Calculated properties

| crystal | symmetry | system | method | result | experiment |
|---|---|---|---|---|---|
| CdZnSSe | R3m | - | PET-OMAD-S (machine-learned potential) | E_f -0.62 eV per atom | - |
| hcp magnesium metal | P63/mmc | pressure: 1 GPa | PBEsol | atomic volume 21.9 Å³ per atom | Mg (P63/mmc) at ambient pressure: volume = 23.79 Å³/atom (diffraction) |
| WC-type niobium mononitride | - | (11-20)-oriented surface, slab thickness = 7.4 Å | PBEsol | N(E) within ~0.2 eV of EF 0.549 states/eV per atom | - |
| AgAuO2 | P21/c | - | HSE06 | theoretical energy band gap 1.87 eV | - |